crystalline HfC on amorphous ZrO2 | r²SCAN with HSE06 band edges (remark: a learned potential made the glass; doubtful) | p-type barrier height 3.393 eV
Ba4As2S in I-42d | HSE06+SOC | intrinsic a-axis thermopower at 900 K -324 uV/K | c-axis Seebeck coefficient αc (undoped, T = 900 K) -504 uV/K
SrZr0.5Ti0.5O3/LaScO3 on SrZr0.5Ti0.5O3(001) | a dielectric-dependent hybrid+SOC (remark: this method failed a lab check: barrier for electrons) | CBO (second layer relative to the first layer) 1.747 eV
Au3Sb2F18 in P21/c | r²SCAN+rVV10 | band-gap shift per unit pressure 13.7 meV/GPa | calculated dE_g/d ln V -0.39 eV | calculated logarithmic volume derivative of the minimum direct bandgap -0.42 eV | hydrostatic bulk modulus 28.8 GPa
Ti9O2N4(10-12) surface in P-3c1 | r2SCAN | work function φ 3.07 eV
CaPdSi in Pnma | r2SCAN | avg. Bader charge (Ca) 1.37 e | avg. Bader charge (Pd) -1.09 e | avg. Bader charge (Si) -0.28 e
Mg8Bi in I4/mmm, (100) surface, 4.9 Å film | r2SCAN | average nearest-neighbor distance 3.163 Å | slab thickness between the outermost nuclei 3.216 Å | closest atom–atom distance 3.130 Å
tetragonal potassium acid fluoride | r2SCAN | absolute value of eQV_zz/h at the hydrogen nucleus 0.054 MHz | max. NQR freq. (H) 0.041 MHz | Vzz at the F nucleus 9.94 ×10²¹ V/m² | F quadrupolar asymmetry parameter ηQ 0.07
ZrPtGa2 in Cmcm | r2SCAN | unscreened free-electron (Drude) plasma energy 4.05 eV | minimum Drude plasma frequency over polarization directions 3.55 eV | lowest plasmon excitation energy 16.71 eV | solar absorptance αs (opaque) 46 % | luminous transmittance T_lum for a 10 nm thin film 22 % | width of the hyperbolic region 0.00 eV
lunar caustic (AgNO3) in R3m | r2SCAN | formation energy -0.28 eV per atom; vs measured: AgNO3 (Pbca): formation enthalpy = -129.39 kJ/mol, or -0.26821 eV/atom (298 K)
C14 ScMn2 in P63/mmc | vdW-DF3-opt2 (remark: in its own antiferromagnetic order) | magnetic moment 0.00 μB per atom
CoPdTeO6 in P-31c | r²SCAN+U | K/G 2.09 | vl 6.12 km s⁻¹ | sound velocity vT (shear mode) 3.31 km s⁻¹ | vm 3.69 km s⁻¹ | TD 492 K | glass limit of κ_lat 1.4 W/(m·K)
Rb2AcOsO6 in Fm-3m | r2SCAN | formation energy -2.04 eV per atom
InTe2 in P-3m1 | HISS | calculated Eg 0.00 eV
ScSbSe3 in P21/m, interstitial Se, in the growth that favours it most | r²SCAN+rVV10 with HSE06 band edges (remark: further charges may be stable) | formation energy with the Fermi level at midgap 1.11 eV
zirconium tungstate (ZrW2O8) in P213 | r2SCAN | B0 100 GPa; vs measured: bulk modulus = 75.5 GPa (alpha, cubic, single crystal, 300 K, pulse-echo ultrasound)
SnGeS2 in Pmn21 | G0W0 from r²SCAN, before the exciton | calculated G₀W₀ quasiparticle gap (excitonic effects neglected) 1.32 eV
C24H24Cu2N6O12 in P-1 | r²SCAN+rVV10 shifted to the HSE06 gap | direct absorption edge (α = 1 μm⁻¹) 3.93 eV | calculated absorption edge offset above Eg 0.04 eV | direct absorption edge (α = 10 μm⁻¹) 5.17 eV | direct contribution to the absorption coefficient at 589 nm 0.00 per μm | theoretical maximum power conversion efficiency of a 0.5 μm thick solar cell from direct absorption 0.0 %
Hf3TaS2Te5Se in Pm, under biaxial strain of +1.5% in the (010) plane | LDA | N(E) within ~0.4 eV of EF 0.410 states/eV per atom
ScZn2Si in P4/mmm | r2SCAN | V/N 15.7 Å^3/atom
NaCaB5O6(OH)6·5H2O in P-1 | revPBE+D3 | V/N 8.5 Å^3/atom; vs measured: volume = 8.61 Å³/atom (diffraction)
Rb2PaSi3O9 in P63/m | r2SCAN | formation energy relative to the convex hull 0.0 meV/atom | cohesive energy 6.22 eV per atom | ρ 4.33 g/cm^3 | spin-orbit-corrected formation energy per atom -3.058 eV per atom
Y3NiIn3Ga2 in P-62m | r2SCAN | imaginary part of the interband dielectric function at 0.5 eV 33 | imaginary part of the interband dielectric function at 0.75 eV 29 | imaginary part of the interband dielectric function at 1 eV 24 | imaginary part of the interband dielectric function at 1.25 eV 25 | imaginary part of the interband dielectric function at 1.5 eV 30 | imaginary part of the interband dielectric function at 2 eV 23
Sr9Sn3O2 in P-3m1 | r2SCAN | Vzz at the O nucleus 0.00 ×10²¹ V/m²
Ca3PbS4 in P4/mmm, under 8 GPa pressure | r2SCAN | lowest zone-center optical phonon frequency (negative if imaginary) 51.46 cm⁻¹
MgPdPt2B in P4/mmm | r2SCAN | density of states at the Fermi energy 0.48 per eV per atom
AcScPuO6 in P-31c | r2SCAN | magnetic moment 0.22 μB per atom
praseodymium oxyselenide (Pr2O2Se) in P-3m1, lattice fixed to that of Pr2O2S | PBEsol | magnetic moment 0.80 μB per atom
Pd(O2)Cl2 in P-1 | r²SCAN+rVV10 | formation energy relative to the convex hull 50 meV/atom | cohesive energy 2.98 eV per atom | ρ 3.40 g/cm^3
Hf7Nb2N9 in Fm-3m | r2SCAN | formation energy -1.73 eV per atom
Li2NiNpO6 in P1 | r²SCAN+U | absolute value of the spin moment μS at the Ni site (SOC included) 1.08 μ_B | total spin magnetic moment with spin-orbit coupling 1.02 μB per formula unit
Cs2RbVBr6 in Fm-3m | r²SCAN+U+rVV10 | magnetization 0.063 T